First-principles data

| formula | space group | system | experimental value | theory | remark | result |
|---|---|---|---|---|---|---|
| TlGaTeO₆ | P-31c | - | - | r2SCAN meta-GGA | - | O 2p electron count per atom (filled states) 4.9; occupied O 2p band center relative to the valence band maximum -2.20 eV |
| Tl2NbOCl5 | I4mm | - | - | r²SCAN+rVV10 shifted to the HSE06 gap | - | n(E ⊥ c) at 589 nm 2.15; index of refraction for c-polarized light (589 nm) 2.10 |
| Li5La5Si4N12 | P-4b2 | Si on Li's site, site 2c at 0 0.5 0 | - | r²SCAN with HSE06 band edges | further charges may be stable | (+/3+) defect level above the top of the valence band 2.92 eV; (+/3+) defect level below the bottom of the conduction band 0.62 eV |
| NiPt | Pmc2₁ | - | Ni0.5Pt0.5 (alloy, Fm-3m): saturation moment per atom = 0.22 μB (average moment per atom) | r2SCAN meta-GGA | - | net magnetization 0.56 T; spin polarization of the density of states at the Fermi level -55 % |